DFT results

[r²SCAN+rVV10] CsRb2Ge2Cl7 (space group C2/m): electron mass (along a) = 0.28 m_e, electron mass (along b) = 0.30 m_e, electron mass (normal to the ab plane) = 12 m_e
[r²SCAN+rVV10] Zn(BF4)2 (space group #15): mean Bader basin volume (Zn) = 9.3 Å³, mean Bader basin volume (B) = 1.0 Å³, mean Bader basin volume (F) = 14.1 Å³
[WC] SrO (space group #194), started as P63/mmc: volume = 20.0 Å³ per atom [experimental value: SrO (Fm-3m): volume 17.18 Å³/atom (diffraction)]
[r²SCAN] Ag4TeS5 (space group #87): density = 6.14 g/cm³, energy above competing phases = 55 meV/atom, cohesive energy = 2.88 eV/atom, states at Fermi level = 0.42 per eV per atom
[r²SCAN+rVV10] Y2ScTe3 (space group Immm): interband ε2 (0.5 eV) = 32, interband ε2 (0.75 eV) = 7.7, interband ε2 (1 eV) = 4.6, interband ε2 (1.25 eV) = 4.1, interband ε2 (1.5 eV) = 4.4, interband ε2 (2 eV) = 2.4
[r²SCAN] Pt2Sn3 (space group #194) (remark: without LO-TO splitting): top optical phonon = 172 cm⁻¹
[r²SCAN+rVV10] KSnSb (space group #186), at 600 K: lattice thermal conductivity within one 100 nm grain (a) = 0.92 W/(m K), lattice thermal conductivity within one 100 nm grain (b) = 0.92 W/(m K), lattice thermal conductivity within one 100 nm grain (c) = 0.64 W/(m K)
[HSE06] TlNbO4 (space group #30): calculated smallest direct gap = 3.440 eV
[Boltzmann equation in PET-MAD, on a structure that the potential relaxed and DFT didn't] CaCo2O4 (space group #10), temperature: 300: mean lattice thermal conductivity at 300 K by the Boltzmann equation in a learned potential = 23.23 W/(m K), lattice thermal conductivity in its best direction at 300 K by the Boltzmann equation in a learned potential = 32.68 W/(m K), lattice thermal conductivity in its worst direction at 300 K by the Boltzmann equation in a learned potential = 10.42 W/(m K), ratio of the best direction's lattice thermal conductivity to the worst's at 300 K by the Boltzmann equation in a learned potential = 3.14, mean lattice thermal conductivity with one isotope of each element at 300 K by the Boltzmann equation in a learned potential = 23.48 W/(m K), mean width of the phonons, as a share of their frequency, at 300 K by the Boltzmann equation in a learned potential = 0.86 %
[r²SCAN+rVV10] C2H8NNaO6P2 (space group #2): hole mass (at 5° from a) = 2.0 m_e, hole mass (at 16° from [01−1]) = 2.9 m_e, hole mass (at 17° from [111]) = 16 m_e
[r²SCAN] MoCrSi4 (space group #123): shear modulus = 192 GPa, Young's modulus = 444 GPa, Poisson ratio = 0.16, density = 5.75 g/cm³, hydrostatic bulk modulus = 214 GPa, universal anisotropy index = 0.16
[r²SCAN] Ba4MgSn3O12 (space group #229): volume = 14.2 Å³ per atom